[r2SCAN] hexagonal 4H-SiC with Al at a doping level of 10^18.4 cm⁻³ (growth conditions: 1600 °C, anion share 0.8): log10 of the holes per cm³ = 17.75, acceptor level = 0.160 eV, supersaturation = -1.13 eV
[r²SCAN] monoclinic scandium osmium chloride (Sc₃OsCl₃) in P2₁/m: magnetic moment = 0.00 μB per atom
[GFN1-xTB (tight binding)] B3P2As in I-4m2, -1% uniaxial strain along [100]: hole mass (harmonic mean over directions) = 0.235 m_e, energy relative to the unstrained cell = 1.281 meV/atom, uniaxial stress, positive in tension = -3.357 GPa
[r2SCAN+rVV10] tetragonal NbSiO₄ in I4₁/amd: largest atomic moment = 0.54 μB, magnetisation = 0.00 T, lead of parallel spins over the best other order = -13 meV per magnetic atom
[PBE] argutite (GeO₂), +2% (001) biaxial strain (remark: doubtful): static dielectric constant = 18.4; vs experiment: unstrained GeO2 (P42/mnm): static permittivity = 14.5 (single crystal, in the basal plane, infrared reflectance)
[r²SCAN] monoclinic CoCrAs₂S₂ in P2₁: formation energy = -0.50 eV per atom
[PBE+SOC] tetragonal calcium copper silicide (CaCu₂Si₂) in I4/mmm: calculated band gap = 0.00 eV
[r2SCAN+U] orthorhombic zinc iron oxide (Zn₂FeO₃) in Imm2: density = 5.39 g/cm³, energy above competing phases = 41 meV/atom